DFT results

HfZrPt2AlBi (space group I-4), +2% uniaxial strain along [001], other dimensions held
functional: HSE06 hybrid DFT
theoretical E_gap: 1.18 eV

K4InBrCl4 (space group Cm, #8)
functional: SOGGA
theoretical E_gap: 3.15 eV

wolframite-type ScTaO4 (space group P2/c, #13), under uniaxial strain of -2% in the [100] direction
functional: r2SCAN meta-GGA
theoretical E_gap: 4.61 eV

CoPt (space group P4/nmm)
functional: r2SCAN meta-GGA
theoretical E_gap: 0.00 eV
expt.: CoPt (phase not stated): band gap = 0 eV (metallic, no gap)

PbThTe3 (space group Fddd)
functional: HSE06 hybrid DFT
theoretical E_gap: 2.39 eV

BaCuCrTe3 (space group Cmcm, #63)
functional: HSE06 hybrid DFT
theoretical E_gap: 0.00 eV

SrSn2Br5Cl (space group Cm, #8), lattice parameters set to SrPb2Br5Cl values
functional: HSE06 hybrid DFT
theoretical E_gap: 3.45 eV

BaGaAsF (space group P4/nmm)
functional: HSE06 hybrid DFT
theoretical E_gap: 0.00 eV

Er3ScS6 (space group P21/m)
functional: HSE06 hybrid DFT
remark: 4f levels left out
theoretical E_gap: 1.82 eV

PdS2Br6 (space group P-1, #2), under 4 GPa pressure
functional: B1WC
theoretical E_gap: 1.72 eV

CaLuB3O7 (space group Cmm2, #35)
functional: DD-r²SCANH with spin-orbit coupling
theoretical E_gap: 9.44 eV

YF3 (space group Cmcm, #63)
functional: HSE06 hybrid DFT
theoretical E_gap: 9.89 eV

CaIn2P2 (space group P6_3/mmc, #194)
functional: DD-r²SCANH with spin-orbit coupling
theoretical E_gap: 1.31 eV

Hf2N (space group P4_2/mnm, #136)
functional: r2SCAN meta-GGA
theoretical E_gap: 0.00 eV

Mg2ZnSSe2 (space group Cmc21)
functional: HSE06 hybrid DFT
theoretical E_gap: 3.49 eV

MgAu2Sn (space group Fm-3m), (110) surface, 4.8 Å film
functional: HSE06 hybrid DFT
theoretical E_gap: 0.00 eV

La5Y2In4 (space group P2/m, #10)
functional: r2SCAN meta-GGA
theoretical E_gap: 0.00 eV

K2(NO2)(NO3) (space group Pmn2_1, #31)
functional: HSE06 hybrid DFT
theoretical E_gap: 4.33 eV

AuCu3 (space group Pmmm, #47), (110) surface, 8.6-Å-thick slab
functional: HSE06 hybrid DFT
theoretical E_gap: 0.00 eV
expt.: bulk AuCu3 (Fm-3m): band gap = 0 eV (a metal, no gap)

SrHg2InBi (space group C2/m, #12), +2% biaxial strain parallel to (010), zero out-of-plane strain
functional: BEEF-vdW
theoretical E_gap: 0.00 eV

Zr4Pt4SnGeSi2 (space group Pm, #6), under uniaxial strain of -1.2% in the [001] direction
functional: HSE06 hybrid DFT
theoretical E_gap: 1.50 eV

CH5N7O3 (space group C2/c, #15)
functional: HSE06 hybrid DFT
theoretical E_gap: 5.13 eV

Cu2HgTiS4 (space group I-42m, #121), under uniaxial strain of +1.5% in the [100] direction
functional: HSE06 hybrid DFT
theoretical E_gap: 1.28 eV

C12H12BIN8Pb (space group P-1, #2)
functional: HSE06 hybrid DFT
theoretical E_gap: 4.52 eV

Ba8MgCr2TiRu4O24 (space group P4/mmm, #123)
functional: HSE06 hybrid DFT
theoretical E_gap: 1.83 eV

CdZnSeS (space group R3m)
functional: G0W0 with spin-orbit coupling
theoretical E_gap: 1.86 eV
expt.: Cd0.5Zn0.5S0.5Se0.5 (wurtzite, P63mc): band gap = 2.43 eV (film, 300 K, optical transmission)

Cs3AuBr2 (space group I4/mmm, #139), lattice parameters set to Cs3AuI2 values
functional: HSE06 hybrid DFT
theoretical E_gap: 3.43 eV

In2SbAlAs4 (space group R3m)
functional: HSE06 hybrid DFT
theoretical E_gap: 0.00 eV

Lu3HfPt4Sn4 (space group P-62m, #189)
functional: r2SCAN meta-GGA
theoretical E_gap: 0.00 eV

AgGa5Se8 (space group P-42m, #111)
functional: HSE06 hybrid DFT
theoretical E_gap: 1.48 eV

Mg6PtIn3 (space group Pnnm, #58)
functional: r2SCAN meta-GGA
theoretical E_gap: 0.00 eV

SrGe3Se4 (space group R3m, #160)
functional: B3LYP
theoretical E_gap: 1.95 eV